Computed values

Q: What does r²SCAN+U with independent particles and r²SCAN+U's gap, where absorption reaches 1 per μm give for Sr5Mn5O13 (space group P4/m) (gap: own, wavelength: 589, thickness: 500)?
A: The optical absorption edge taken at α = 1 μm⁻¹ is 1.07 eV.

Q: What does DFT (PBE) give for HgAsO3 (space group P-31m)?
A: The atomic volume is 16.4 A^3/atom.

Q: What does DFT (r2SCAN) give for CaCo2PtO6 (space group Cmcm) (temperature: 300)?
A: The Λ at κ_cum/κL = 0.5 (r2SCAN phonon BTE, 300 K) is 88.5 nm.

Task: estimate the hybrid DFT (HSE06) result for CsTlO2 (space group I-42d).
Answer: calculated min. direct gap 1.81 eV

Q: What does r²SCAN+rVV10 give for PbO (space group P2_13)?
A: The ρ is 9.76 g cm⁻³ and the atomisation energy per atom is 4.19 eV/atom.
Experiment gives PbO (litharge (tetragonal), P4/nmm) a density of 9.35 g/cm³. Experiment gives PbO (phase not stated) a cohesive energy of 662 kJ/mol (heats of formation).

Task: estimate the r²SCAN+U result for KFeOF2 (space group Cm).
Answer: total magnetic moment per atom 0.00 Bohr magnetons per atom

Task: estimate the hybrid DFT (HSE06) result for PON (space group P2_12_12_1).
Answer: atomic volume 12.5 A^3/atom

Q: What does DFT (r2SCAN) give for NaCuMn2F8 (space group P2)?
A: The calculated band gap is 0.74 eV.

Q: What does DFT (r2SCAN) give for InS (space group Pnnm)?
A: The total magnetic moment per atom is 0.00 Bohr magnetons per atom.

Task: estimate the DFT (PBE) result for KClO4 (space group I4_1/amd).
Answer: atomic volume 17.8 A^3/atom
Measurements on KClO4 (Pnma) find a volume of 14.80 Å³/atom (120 K, diffraction).

Task: estimate the r²SCAN+D4 result for ScOI (space group R-3m).
Answer: total magnetic moment per atom 0.00 Bohr magnetons per atom

Task: estimate the DFT (PBE) result for rutile GeO2 (space group P4_2/mnm) ((001)-plane biaxial strain: +2.25%, cell clamped out of plane) (remark: doubtful).
Answer: static dielectric constant κ 19.6
Experiment gives unstrained GeO2 (P42/mnm) a static permittivity of 14.5 (single crystal, in the basal plane, infrared reflectance).

Task: estimate the hybrid DFT (HSE06) result for AlP (space group P42/mnm).
Answer: calculated band gap 2.52 eV
In experiments on AlP (zincblende, F-43m), the band gap is 2.45 eV (298 K, indirect).

Q: What does r²SCAN+D3(BJ) give for a nanosheet of InSbSe3 (space group C2/m) (2-layer)?
A: The energy of cleavage is 0.33 J/m2.

Task: estimate the hybrid DFT (HSE06) result for KNaBiSbSe4 (space group C2).
Answer: calculated min. direct gap 1.68 eV

Task: estimate the r²SCAN+rVV10 result for BiBO3 (space group P2_1).
Answer: shear modulus μ 30 GPa and tensile modulus 67 GPa

Q: What does DFT (r2SCAN) give for LiAu2Sn (space group P6_3/mmc)?
A: The ρ is 11.36 g cm⁻³, the signed distance to the hull of all other phases (positive above) is 6 meV per atom, the atomisation energy per atom is 3.27 eV/atom and the density of states at the Fermi level is 0.22 per eV per atom.

Q: What does hybrid DFT (HSE06) give for YBiTeS2 (space group R3m)?
A: The calculated band gap is 1.78 eV.

Q: What does DFT (r2SCAN) give for YbNiPF (space group P4/nmm)?
A: The atomic volume is 14.2 A^3/atom.

Q: What does PET-OMat-S (machine-learned potential) give for ScInN2 (space group I-42d)?
A: The lowest zone-center optical phonon frequency (negative if imaginary) is 131.5 1/cm, the Tr(κL)/3 at room temperature is 33.34 W/m·K, the lattice thermal conductivity perpendicular to the c axis at room temperature is 32.71 W/m·K, the phonon thermal conductivity along the c-axis at room temperature is 34.61 W/m·K and the κl,avg (300 K, no isotope scattering) is 33.46 W/m·K.

Task: estimate the DFT (r2SCAN) result for ZrGeAs (space group P4/nmm).
Answer: atomic volume 18.9 A^3/atom

Task: estimate the DFT (PBEsol) result for HfNbCSi (space group P4/mmm).
Answer: formation energy per atom -0.14 eV/atom

Q: What does LAK give for Au3Bi3In2Sn (space group P3m1) (+3% biaxial strain in the (0001) plane)?
A: The density of states within about 0.2 eV of the Fermi energy is 0.405 states/eV per atom.

Q: What does DFT (r2SCAN) give for CuPt3O6 (space group Cmmm)?
A: The unsigned degree of spin polarisation at EF is 45 %.

Task: estimate the r²SCAN+U result for CaCoO2 (space group I-42d).
Answer: maximum local magnetic moment 2.48 Bohr magnetons, saturation magnetization 0.00 T and min(E_non-FM) − EFM -7 meV per magnetic atom

Q: What does DFT (r2SCAN) give for ScCu4Be (space group P63mc)?
A: The total magnetic moment per atom is 0.00 Bohr magnetons per atom.

Task: estimate the DFT (PBEsol) result for a nanosheet of FeBr2.
Answer: density of states within about 0.2 eV of the Fermi energy 0.901 states/eV per atom, spin polarization near the Fermi level -100 % and highest spin moment of any atom 3.488 Bohr magnetons

Task: estimate the DFT-LDA result for PdSb3As3P (space group Pm-3m).
Answer: formation energy per atom 0.03 eV/atom

Q: What does DFT (r2SCAN) give for PuFe4P12 (space group Im-3)?
A: The maximum local magnetic moment is 4.62 Bohr magnetons, the saturation magnetization is 0.20 T and the unsigned degree of spin polarisation at EF is 82 %.

Task: estimate the DFT (r2SCAN) result for Ba2AgAuPb6 (space group Amm2).
Answer: lowest optical phonon frequency 23 1/cm, maximum phonon frequency ω_max at the Gamma point (no NAC) 132 1/cm and in-phase vibration frequency of Ba and its periodic replicas 56 1/cm

Q: What does DFT (r2SCAN) give for CoNi2ZnAl2 (space group P4/mmm)?
A: The ρ is 7.09 g cm⁻³, the atomisation energy per atom is 4.26 eV/atom and the density of states at the Fermi level is 0.48 per eV per atom.

Task: estimate the DFT (r2SCAN) result for As4S (space group Cmcm).
Answer: ρ 3.99 g cm⁻³, signed distance to the hull of all other phases (positive above) 40 meV per atom and atomisation energy per atom 2.91 eV/atom
Experiment gives As4S (duranusite, Pmna) a density of 4.5 g/cm³ (calculated from cell, X-ray).